{"compound": "monoclinic LaCm2N3", "space_group": "C2/m", "method": "r2SCAN", "ΔE_hull [meV/atom]": 22, "E_coh per atom [eV atom⁻¹]": 5.85, "D(E_F) [per eV per atom]": 0.07, "bare electronic specific heat coefficient γ [×10⁻⁴ k_B/K per atom]": 0.19, "mass density [g cm⁻³]": 11.1, "total magnetization [μB per formula unit]": 14}
{"compound": "tetragonal Sr2Pd4GeBi3", "space_group": "P-4m2", "method": "r2SCAN", "ΔE_hull [meV/atom]": 68, "E_coh per atom [eV atom⁻¹]": 3.68, "D(E_F) [per eV per atom]": 0.52, "bare electronic specific heat coefficient γ [mJ/(mol K²)]": 12.2, "mass density [g cm⁻³]": 8.94, "heat of formation with spin-orbit effects included [eV atom⁻¹]": -0.574}
{"compound": "antimony-tellurium-sulfur glass (7 at.% Sb, 79 at.% Te and 14 at.% S)", "method": "r2SCAN+rVV10", "remark": "a learned potential made the glass", "S_vib at room temperature [k_B per atom]": 5.93, "ZPE [meV/atom]": 19.1}
{"compound": "Ta-Ba-Ge-O glass (cation ratio Ta:Ba:Ge = 75:13:12)", "method": "r2SCAN+rVV10", "remark": "a learned potential made the glass", "S_vib at room temperature [k_B per atom]": 2.54, "ZPE [meV/atom]": 70.5}
{"compound": "monoclinic Cr3O5", "space_group": "C2/c", "method": "r2SCAN+U, harmonic", "ratio of upper to lower edge of the lowest phonon band gap (r2SCAN+U, 1 if no gap)": 1, "phonon zero-point energy E_ZP from r2SCAN with a Hubbard U correction [meV/atom]": 77.9, "vibrational contribution to the entropy at T = 298 K from r2SCAN with a Hubbard U correction [J/(mol K)]": 108.0}
{"compound": "tetragonal Mn", "space_group": "I4/mmm", "method": "r2SCAN", "ΔE_hull [meV/atom]": 0.0, "E_coh per atom [eV atom⁻¹]": 3.23, "D(E_F) [per eV per atom]": 0.70, "bare electronic specific heat coefficient γ [mJ/(mol K²)]": 1.66, "mass density [g cm⁻³]": 6.11, "experiment": "Mn (I-43m): cohesive energy = 2.909 eV per atom (enthalpy of atomization); Mn (α, A12, I-43m): density = 7.43 g/cm³ (293 K); Mn (α, I-43m): Sommerfeld coefficient = 13.8 mJ/(mol K²)"}
{"compound": "cubic HoPo", "space_group": "Fm-3m", "method": "r2SCAN+rVV10", "remark": "4f levels left out", "D(E_F) [per eV per atom]": 0.64, "bare electronic specific heat coefficient γ [mJ/(mol K²)]": 3.00, "mass density [g cm⁻³]": 10.21, "heat of formation with spin-orbit effects included [eV atom⁻¹]": -0.962, "density of states at the Fermi level with spin-orbit coupling [per eV per atom]": 0.64}
{"compound": "tetragonal Sc6Ru4FeCo", "space_group": "P4/mmm", "system": "+1% [100] uniaxial strain", "method": "PBEsol+DMFT", "Sommerfeld coefficient γ [mJ/(mol K²)]": 56.70}
{"compound": "cubic W3Cu", "space_group": "Pm-3n", "method": "PET-OMAD-S (machine-learned potential)", "lowest optical phonon frequency at Γ (imaginary shown as negative) [cm^-1]": 74.13, "average linear thermal expansion coefficient at room temperature [ppm/°C]": 7.487, "Grüneisen parameter at room temperature": 2.149, "heat capacity at room temperature under constant pressure [J/(mol K)]": 96.76, "absolute entropy at 298.15 K [J/(mol K)]": 146.44}
{"compound": "orthorhombic NbW2Ge2Si4", "space_group": "Fmm2", "method": "PBEsol+DMFT", "Sommerfeld coefficient γ [mJ/(mol K²)]": 6.264}
{"compound": "tetragonal Cr8Al", "space_group": "I4/mmm", "method": "PBEsol+DMFT", "Sommerfeld coefficient γ [mJ/(mol K²)]": 17.415}
{"compound": "monoclinic Sc6C3P", "space_group": "P21/m", "method": "r2SCAN", "ΔE_hull [meV/atom]": 64, "E_coh per atom [eV atom⁻¹]": 5.83, "D(E_F) [per eV per atom]": 0.40, "bare electronic specific heat coefficient γ [mJ/(mol K²)]": 9.5, "mass density [g cm⁻³]": 3.58}
{"compound": "tetragonal MgCoZn2", "space_group": "I4/mmm", "method": "r2SCAN", "ΔE_hull [meV/atom]": 107, "E_coh per atom [eV atom⁻¹]": 2.36, "D(E_F) [per eV per atom]": 0.25, "bare electronic specific heat coefficient γ [mJ/(mol K²)]": 2.36, "mass density [g cm⁻³]": 6.46}
{"compound": "AuSn2P", "space_group": "R-3m", "method": "r2SCAN", "ΔE_hull [meV/atom]": 35, "E_coh per atom [eV atom⁻¹]": 3.39, "D(E_F) [per eV per atom]": 0.30, "bare electronic specific heat coefficient γ [mJ/(mol K²)]": 2.80, "mass density [g cm⁻³]": 8.72, "heat of formation with spin-orbit effects included [eV atom⁻¹]": -0.056}
{"compound": "rhombohedral ScB9N", "space_group": "R-3m", "method": "r2SCAN", "ΔE_hull [meV/atom]": 0.0, "E_coh per atom [eV atom⁻¹]": 6.42, "D(E_F) [per eV per atom]": 0.08, "bare electronic specific heat coefficient γ [mJ/(mol K²)]": 2.2, "mass density [g cm⁻³]": 2.99}
{"compound": "tetragonal LiLaCoAl2", "space_group": "P4/mmm", "method": "PBEsol+DMFT", "Sommerfeld coefficient γ [mJ/(mol K²)]": 8.645}
{"compound": "monoclinic LaScPd3", "space_group": "P21/c", "method": "r2SCAN", "ΔE_hull [meV/atom]": 61, "E_coh per atom [eV atom⁻¹]": 4.89, "D(E_F) [per eV per atom]": 0.51, "bare electronic specific heat coefficient γ [mJ/(mol K²)]": 6.05, "mass density [g cm⁻³]": 8.35}
{"compound": "tetragonal Ta2Sn", "space_group": "I4/mmm", "method": "PBEsol", "lowest optical phonon frequency at Γ (imaginary shown as negative) [cm^-1]": 152.9, "average linear thermal expansion coefficient at room temperature [ppm/°C]": 7.026, "linear thermal expansion coefficient perpendicular to the c axis at room temperature [ppm/°C]": 5.226, "α_c at room temperature [ppm/°C]": 10.62, "Grüneisen parameter at room temperature": 1.740, "heat capacity at room temperature under constant pressure [J/(mol K)]": 73.80}
{"compound": "tetragonal NaN3", "space_group": "I4/mcm", "method": "r2SCAN, harmonic", "band-edge frequency ratio f_upper/f_lower of the first phononic bandgap calculated with r2SCAN (1 if no gap exists)": 2.24, "E_ZPE (r2SCAN) [meV/atom]": 95.9, "entropy of lattice vibrations at 298 K at the r2SCAN level [J/(mol K)]": 91.2, "experiment": "NaN3 (R-3m): standard entropy = 96.92 J/(mol K) (298.15 K, evaluated compilation)"}
{"compound": "MgCrN2", "space_group": "P63/mmc", "method": "r2SCAN", "vibrational entropy at 50 K [J/(mol K)]": 0.4, "vibrational entropy at 100 K [J/(mol K)]": 4.0, "vibrational entropy at 200 K [J/(mol K)]": 22.4, "vibrational entropy at 298 K [J/(mol K)]": 44.4, "vibrational entropy at 600 K [J/(mol K)]": 99.6, "vibrational entropy at 1000 K [J/(mol K)]": 147.2}
{"compound": "tetragonal CaLa2GaN", "space_group": "P4/mmm", "method": "r2SCAN+rVV10", "ΔE_hull [meV/atom]": 0.0, "E_coh per atom [eV atom⁻¹]": 4.65, "D(E_F) [per eV per atom]": 0.32, "bare electronic specific heat coefficient γ [mJ/(mol K²)]": 3.80, "mass density [g cm⁻³]": 5.40}
{"compound": "tetragonal Y3Co2Pt", "space_group": "P4/mmm", "method": "r2SCAN", "ΔE_hull [meV/atom]": 56, "E_coh per atom [eV atom⁻¹]": 5.09, "D(E_F) [per eV per atom]": 0.39, "bare electronic specific heat coefficient γ [mJ/(mol K²)]": 5.46, "mass density [g cm⁻³]": 8.00, "heat of formation with spin-orbit effects included [eV atom⁻¹]": -0.498}
{"compound": "Ca2Pd5Zn2Bi", "space_group": "P4/mbm", "method": "r2SCAN", "ΔE_hull [meV/atom]": 48, "E_coh per atom [eV atom⁻¹]": 3.64, "D(E_F) [per eV per atom]": 0.21, "bare electronic specific heat coefficient γ [mJ/(mol K²)]": 5.0, "mass density [g cm⁻³]": 8.57, "heat of formation with spin-orbit effects included [eV atom⁻¹]": -0.632}
{"compound": "trigonal Ga2SeS", "space_group": "P-3m1", "method": "r2SCAN+rVV10", "vibrational entropy at 50 K [J/(mol K)]": 16.0, "vibrational entropy at 100 K [J/(mol K)]": 44.4, "vibrational entropy at 200 K [J/(mol K)]": 93.6, "vibrational entropy at 298 K [J/(mol K)]": 128.8, "vibrational entropy at 600 K [J/(mol K)]": 195.2, "vibrational entropy at 1000 K [J/(mol K)]": 245.6}